| crystal | symmetry | system | functional | remark | result | observed |
|---|---|---|---|---|---|---|
| tetragonal Ba₃In₂O₆ | I4/mmm, tetragonal | neutral vacancy on the O sublattice (V_O), 8g site at (0, 0.5, 0.08), under O-rich conditions | DFT (r2SCAN) | - | defect formation enthalpy ΔHf 3.78 eV | - |
| tetragonal Ge₃O₄ | P4₂/mbc, tetragonal | T = 600 K | DFT (r2SCAN) | - | percentage ratio of third-order to harmonic forces under classical thermal sampling 20; percent of heat-carrying phonon scattering due to four-phonon processes 9; tunnelling contribution as a percentage of thermal conductivity 13 | - |
| Sb2RuTiO6 | C2/m | - | MACE-MPA-0 (machine-learned potential) | - | G_Hill 34.36 GPa; isotropic Young's modulus in the Voigt–Reuss–Hill (VRH) scheme 93.70 GPa; Poisson's ratio (Hill) 0.364; speed of sound (longitudinal, polycrystalline) 5.081 km/s; transverse acoustic velocity vT in polycrystalline form 2.352 km/s; ΘD (elastic) 334.9 K | - |
| trigonal PbSn₂Te₃ | P3̄m1, trigonal | - | r2SCAN+rVV10 | - | atomic volume 32.5 Å³/atom | - |
| orthorhombic C₁₂H₄N₄S₃ | Pna2₁, orthorhombic | - | rVV10 | doubtful: the cell isn't fully relaxed | atomic volume 12.2 Å³/atom | volume = 12.41 Å³/atom (173 K, diffraction) |
| orthorhombic NiPdSn₂ | Pmc2₁, orthorhombic | - | r2SCAN with the coupling to phonons | - | linear specific heat coefficient at the r2SCAN level 3.28 mJ/(mol K²) | - |
| Nb3Zn3C | Fd-3m | - | DFT (r2SCAN) | - | density of states at the Fermi energy 0.33 per eV per atom | - |
| trigonal MgCdZn₄Te₆ | P3m1, trigonal | - | hybrid DFT (HSE06) | - | theoretical E_gap 1.86 eV | - |
| orthorhombic CsKMg₂BiSb | Aem2, orthorhombic | at the lattice parameters of RbKMg₂BiSb | evGW0@PBEsol | - | theoretical Eg^dir 1.366 eV | - |
| monoclinic Zn₂GaAsO₆ | C2/c, monoclinic | electron transport | HSE06 with spin–orbit coupling | - | S at carrier concentration 1e+18 cm⁻³ and T = 900 K -475 μV K⁻¹; S at carrier concentration 1e+19 cm⁻³ and T = 900 K -280 μV K⁻¹; S at carrier concentration 1e+20 cm⁻³ and T = 900 K -112 μV K⁻¹ | - |
| monoclinic Lu₂TiO₅ | C2/c, monoclinic | - | DFT (PBEsol) | - | lowest Γ-point phonon frequency excluding acoustic modes (imaginary reported as negative) -117.4 cm-1; one-third of the trace of the high-frequency dielectric tensor 5.162; directionally averaged long-wavelength refractive index 2.272 | - |
| monoclinic MgV₄O₈ | Cm, monoclinic | - | hybrid DFT (HSE06) | - | magnitude of the largest V magnetic moment within atomic spheres 1.48 Bohr magnetons | - |
| LiY2AgSe4 | P2/m | - | DFT (r2SCAN) | - | density-of-states mass of conduction electrons 1.1 m_e; effective conduction band density of states (300 K) 3e+19 per cm³; energy separation to the next conduction band 0.04 eV; hole eff. mass 0.63 m_e; hole DOS effective mass 1.2 m_e; effective density of states at the valence band edge at 300 K 3.1e+19 per cm³ | - |
| rhombohedral NaInS₂ | R3̄m, rhombohedral | - | DFT (r2SCAN) | - | static dielectric constant ε0 13.8 | - |
| triclinic C₁₆H₁₆N₂O₁₀Zn | P1, triclinic | - | hybrid DFT (HSE06) | - | theoretical E_gap 4.01 eV | - |
| Ta5Mo | P4/mmm | - | DFT (PBEsol) | - | lowest Γ-point phonon frequency excluding acoustic modes (imaginary reported as negative) 52.34 cm-1 | - |
| trigonal KSiBO₄ | P31c, trigonal | - | DFT (r2SCAN) | - | hole eff. mass (ab plane) 6.2 m_e; c-axis hole mass mh,c 1.0 m_e | - |
| trigonal SrDyIO₆ | P3̄1c, trigonal | - | DFT (r2SCAN) | - | energy separation between the two highest valence bands 0.00 eV | - |
| monoclinic TiGe₂ | P2₁/m, monoclinic | - | DFT (r2SCAN) | - | G_Hill 80.12 GPa; isotropic Young's modulus in the Voigt–Reuss–Hill (VRH) scheme 195.2 GPa; Poisson's ratio (Hill) 0.218; speed of sound (longitudinal, polycrystalline) 5.782 km/s; transverse acoustic velocity vT in polycrystalline form 3.470 km/s; ΘD (elastic) 452.9 K | - |
| orthorhombic Mn₁₃Fe₃ | Amm2, orthorhombic | (100)-plane biaxial strain: +2.4%, cell clamped out of plane | SevenNet-0 (machine-learned potential) | - | strain energy per atom 18.68 meV atom⁻¹; average in-plane stress (tensile positive) 10.74 GPa | - |
| Pt₆Cu₅Sb | - | (001) thin film, film thickness ~12 Å, plane indexed on the ordered lattice, Au replacing the outermost Cu atoms | hybrid DFT (HSE06) | - | near-Fermi-level density of states (DOS, window half-width ≈ 0.2 eV) 0.308 states/eV per atom | - |
| monoclinic CaNiSi | P2₁/c, monoclinic | - | DFT (r2SCAN) | - | shortest Ni–Si bond length 2.22 Å; shortest Ca–Ni bond length 2.79 Å | - |
| pyrochlore Y₂Mn₂O₇ | - | T = 300 K | r2SCAN+U | - | ω at 50% κph accumulation 70 cm-1; ω at 90% κph accumulation 244 cm-1 | - |
| BaMg₂Sb₂(0001) [P3̄m1] with a SrS(100) [Fm3̄m] overlayer | - | - | r2SCAN+rVV10 | - | W_sep 0.771 J m-2; shortest interatomic distance across the interface 2.57 Å; interfacial dipole energy -1.19 eV | - |
| orthorhombic Pr₂Co₂Al | Immm, orthorhombic | - | DFT (r2SCAN) | - | total magnetic moment without the 4f contribution 2.36 μB per formula unit; magnetization μ₀M without 4f moments 0.26 T; Fermi-level spin polarization in percent (4f moments excluded) -5 | - |
| Ca4Bi2O | I4/mmm | - | DFT (PBEsol) | - | lowest Γ-point phonon frequency excluding acoustic modes (imaginary reported as negative) 59.86 cm-1 | - |
| rhombohedral RbHoO₂ | R3̄m, rhombohedral | - | hybrid DFT (HSE06) | 4f levels left out | theoretical smallest direct gap 5.30 eV | - |
| monoclinic Sr₇Mn₄O₁₅ | P2₁/c, monoclinic | - | r2SCAN+U | - | maximum integrated spin magnetization within an atomic sphere 2.49 Bohr magnetons; energy difference E_non-AM − EAM between the most stable non-altermagnetic and altermagnetic orders -6.0 meV per magnetic atom | - |
| CoRh3Cu4Al8 | Imm2 | +1.5% biaxial strain in the (001) plane | DFT (PBEsol) | - | theoretical E_gap 0.00 eV | - |
| Cs2TlInCl4 | P2/m | - | DFT (r2SCAN) | - | atomic volume 37.6 Å³/atom | - |
| orthorhombic CdZnTeSe | I2₁2₁2₁, orthorhombic | - | HSE06 with spin–orbit coupling | - | thermoelectric power of the undoped crystal parallel to the a axis at 900 K -510 μV K⁻¹; Seebeck coefficient Sb of the undoped material at 900 K -510 μV K⁻¹; thermopower S (undoped, c direction, 900 K) -562 μV K⁻¹ | - |
| TeSe2 | C2 | -2.25% biaxial strain in the (010) plane | r2SCAN+D3(BJ) | - | ρ_calc 5.574 g/cm3; (010) out-of-plane strain 2.836 % | - |